Q: What does r2SCAN+U give for FeCr2TiO6 (space group P1)?
A: The mean electron effective mass is 5.60 m_e.

Task: estimate the r2SCAN+rVV10 with HSE06 band edges result for a N_Te center in antifluorite K2Te.
Answer: zero phonon line (hole capture at charge -1) 2.81 eV, relaxation energy (hole capture at charge -1) 0.39 eV, mean phonon energy (hole capture at charge -1) 16 meV, lower bound on the Huang Rhys factor (hole capture at charge -1) 24.6, classical barrier to nonradiative capture (hole capture at charge -1) 3.75 eV and emission peak if radiative (hole capture at charge -1) 2.42 eV

Q: What does HSE06 hybrid DFT give for Pt7Ni2 (space group No. 69) (remark: doubtful)?
A: The formation energy is -0.2 eV/atom.

Task: estimate the r2SCAN+rVV10 result for MnPS3 (space group No. 12).
Answer: formation energy -0.7 eV/atom

Task: estimate the r2SCAN meta-GGA result for CaF2-type Al2Pt.
Answer: interband ε2 (0.5 eV) 14, interband ε2 (0.75 eV) 22, interband ε2 (1 eV) 29, interband ε2 (1.25 eV) 18, interband ε2 (1.5 eV) 8.5 and interband ε2 (2 eV) 3.7

Task: estimate the r2SCAN meta-GGA result for ordered Ta0.5Nb0.5Mo (space group No. 225).
Answer: formation energy -0.2 eV/atom

Q: What does HSE06 hybrid DFT give for AlGa2N3 (space group No. 156) (under biaxial strain of +2% in the (0001) plane, other dimensions fixed)?
A: The calculated band gap is 3.6 eV.
In the lab, AlGa2N3 (alloy, P63mc) shows a band gap of 4.09 eV (film, photoluminescence peak).

Task: estimate the HSEsol result for RuCo2VTa2 (space group No. 12).
Answer: volume 13 Å³/atom

Task: estimate the r2SCAN+rVV10 result for Zr6FeBr14 (space group No. 64).
Answer: hole mass (along c) 2.6 m_e, hole mass (along b) 3.9 m_e and hole mass (along a) 4.7 m_e

Task: estimate the HSE06 hybrid DFT result for Cu4CaAs2 (space group No. 166).
Answer: formation energy -0.5 eV/atom

Task: estimate the AM05 result for benitoite (TiBaSi3O9).
Answer: elastic constant C33 211 GPa, elastic constant C44 55.9 GPa and elastic constant C66 59.2 GPa

Task: estimate the HSE06 + SOC result for free holes in PdSb2 (space group No. 205).
Answer: highest power factor over relaxation time (300 K) 7.6 ×10¹⁰ W/(m K² s), highest power factor over relaxation time (600 K) 18 ×10¹⁰ W/(m K² s) and highest power factor over relaxation time (900 K) 22 ×10¹⁰ W/(m K² s)

Task: estimate the r2SCAN+D3(BJ) result for Sn3S2Se4 (space group No. 156).
Answer: calculated smallest direct gap 1.302 eV

Task: estimate the DFT (PBEsol) result for In4NPSb2 (space group No. 160) ((0001)-plane biaxial strain: -1.5%).
Answer: density of states within about 0.2 eV of the Fermi level 0.200 states/eV per atom, energy relative to the unstrained cell 3.691 meV/atom and mean in-plane stress, positive in tension -1.365 GPa

Task: estimate the r2SCAN meta-GGA result for tetragonal double perovskite WZnSr2O6.
Answer: mean electron effective mass 2.10 m_e

Task: estimate the SG4 result for GaAuS2 (space group No. 166).
Answer: hole mass (harmonic mean over directions) 0.530 m_e, shear modulus (Hill average) 22.80 GPa, Young's modulus (Hill average) 62.52 GPa, elastic constant C11 100.1 GPa and elastic constant C12 39.21 GPa

Task: estimate the r2SCAN with HSE06 band edges result for a Ni_W center in WCa3O6 (space group No. 148) (3a position with (x, y, z) = (0, 0, 0)).
Answer: transition level above valence band (+1/0) 0.90 eV, transition level below conduction band (+1/0) 3.98 eV, transition level above valence band (-1/-2) 2.18 eV, transition level below conduction band (-1/-2) 2.69 eV, transition level above valence band (-2/-3) 4.25 eV and transition level below conduction band (-2/-3) 0.62 eV

Task: estimate the PBEsol on HSE06 bands result for electron transport in 1T-ZrS2 (space group No. 164).
Answer: highest phonon energy 43 meV

Q: What does SevenNet-0 (machine-learned potential) give for AgTeF6 (space group No. 225)?
A: The lowest optical phonon at the zone centre (negative if imaginary) is 39.18 cm⁻¹.

Task: estimate the r2SCAN meta-GGA result for AgCu7 (space group No. 12).
Answer: electrons per atom (filled shells, Cu 3d) 9.8, band centre from the Fermi level (filled shells, Cu 3d) -2.91 eV, electrons per atom (filled shells, Ag 4d) 9.8 and band centre from the Fermi level (filled shells, Ag 4d) -5.47 eV

Task: estimate the r2SCAN+rVV10 with HSE06 band edges result for titanium (0001) in contact with alumina (100) (β-gallia structure).
Answer: electron barrier 1.77 eV

Q: What does r2SCAN meta-GGA give for Mg6ScY (space group No. 123)?
A: The resistivity times mean free path along worst axis is 16.4 ×10⁻¹⁶ Ω m².

Q: What does r2SCAN meta-GGA give for MnCaCl4 (space group No. 10) (remark: doubtful: it includes the strain energy of another functional's geometry)?
A: The formation energy is -2.1 eV/atom.

Q: What does r2SCAN+rVV10 give for KAl2Br7 (space group P21/c)?
A: The elastic constant (C46) is -0.9 GPa.

Task: estimate the r2SCAN+rVV10 result for a-Si31.9Zr3.5O51.6N12.9 (remark: a learned potential made the glass; this method failed its lab check; its conductivities tend to be low).
Answer: Allen-Feldman thermal conductivity (100 K) 0.416 W/(m K), Allen-Feldman thermal conductivity (150 K) 0.592 W/(m K), Allen-Feldman thermal conductivity (200 K) 0.717 W/(m K), Allen-Feldman thermal conductivity (250 K) 0.809 W/(m K), Allen-Feldman thermal conductivity (400 K) 0.978 W/(m K) and Allen-Feldman thermal conductivity (500 K) 1.04 W/(m K)

Q: What does mBJ give for a P_O center (5-fold site) in gurimite (V2Ba3O8) (P doping level: 12.5%)?
A: The net spin moment of the cell is 1 μB and the largest spin moment on one atom is 0.386 μB.

Task: estimate the r2SCAN shifted to the HSE06 gap + SOC result for K3AtBr2 (space group P-3m1).
Answer: onset of direct absorption at 1 per μm 3.48 eV, calculated onset above band gap 0.28 eV, onset of direct absorption at 10 per μm 5.13 eV, direct absorption at 589 nm 0.00 per μm and efficiency of an ideal solar cell 0.5 μm thick by direct absorption 1.6 %

Q: What does r2SCAN meta-GGA give for hexagonal Laves phase Co2Mg?
A: The formation energy is 0.0 eV/atom.

Task: estimate the HSE06 hybrid DFT result for a slab cut parallel to the (010) plane of ordered Hg0.75Zn0.25S (thickness t ≈ 8 Å (ordered-cell indices)).
Answer: ionization energy 6.3 eV

Task: estimate the r2SCAN+rVV10 result for AcMgPbI (space group R-3m).
Answer: distance to the next valence band 0.00 eV

Task: estimate the r2SCAN meta-GGA result for Ir4Co (space group No. 87).
Answer: formation energy 0.0 eV/atom

Q: What does r2SCAN+rVV10 give for Bi3SbTe6 (space group No. 164)?
A: The calculated band gap is 0.0 eV.